Ga2Al2As3Sb in Cmm2, +3% uniaxial strain along [010] | MN15 | calculated minimum direct band gap: 2.177 eV | energy difference ΔE with respect to the unstrained lattice: 6.414 meV atom⁻¹ | uniaxial tensile stress (negative in compression): 2.901 GPa
Li6PO5I in F-43m, no. 216, on the lattice of Li6PO5Br | HSE06 | calculated minimum direct band gap: 7.286 eV
AlSn2NbO6 in Amm2, no. 38 | HSE06@PBE | calculated minimum direct band gap: 2.856 eV
K4GaBr5 in I4, no. 79, +2% biaxial strain in the (001) plane | rSCAN | calculated minimum direct band gap: 3.922 eV
LiNbO3-type ZnGeO3, +1% uniaxial strain along [11-20] | HSE06 | calculated minimum direct band gap: 3.625 eV
Y2Ge2O7 in C2/m, no. 12, +2% biaxial strain in the (001) plane | evGW0@r2SCAN | calculated minimum direct band gap: 6.619 eV
YbPo in Fm-3m, no. 225 | HSE06 | calculated minimum direct band gap: 1.611 eV
PbB2S4 in I422, no. 97 | PBEsol | calculated minimum direct band gap: 2.485 eV
A-type Y2O3 in P-3m1, no. 164, +0.75% uniaxial strain along [1-100] | M06-SX | calculated minimum direct band gap: 6.340 eV; vs experiment: unstrained Y2O3 (cubic, Ia-3): band gap = 5.6 eV
In2B4P3Sb3 in P3m1 | HSE06 | calculated minimum direct band gap: 0.329 eV | orientationally averaged effective hole mass (harmonic average): 0.263 mₑ
Cu2CdSnSeTe3 in Cm, no. 8, -3% uniaxial strain along [100] | HSE06 | calculated minimum direct band gap: 0.539 eV
SbAs3Te6 in P21/m | revTPSS | calculated minimum direct band gap: 0.545 eV
Ga2Se2Te in I4_1md, no. 109, -4.5% biaxial strain in the (110) plane | HSE06 | calculated minimum direct band gap: 2.379 eV | energy difference ΔE with respect to the unstrained lattice: 17.47 meV atom⁻¹ | ⟨σ∥⟩ (tension positive): -2.264 GPa
NaInSe2 in P-3m1, no. 164 | DSH | calculated minimum direct band gap: 2.425 eV
Hf3Zr3S2Se10 in Cm, no. 8 | HSE06+D3(BJ) | calculated minimum direct band gap: 1.167 eV
NaCaLuF6 in P3, no. 143 | LDA | calculated minimum direct band gap: 7.056 eV
MgLaNO in Pmc21 | r2SCAN+D3(BJ)-ATM | calculated minimum direct band gap: 1.466 eV
TlPbI3 in Pnma, no. 62 | PBEsol | calculated minimum direct band gap: 2.296 eV; vs experiment: TlPbI3 (Cmcm): band gap = 2.23 eV (powder, 295 K, diffuse reflectance)
ordered AlAs0.4Sb0.6 in Cm, no. 8 | HSE12s | calculated minimum direct band gap: 1.989 eV
Sc3Y2Ga2N7 in R3m, at 6 GPa | HSE06 | calculated minimum direct band gap: 2.046 eV
GaAl4PAs4 in R3m, +1.12% shear strain between [1-100] and [11-20] | HSE06 | calculated minimum direct band gap: 2.261 eV
Cd2Mg2SeTe3 in P3m1, no. 156 | r2SCAN | calculated minimum direct band gap: 1.750 eV
AlTe2 in P-1, no. 2 | MVS | calculated minimum direct band gap: 1.055 eV
Mg2TiO4 in Imma, no. 74, at 16 GPa | HSE06 | calculated minimum direct band gap: 5.258 eV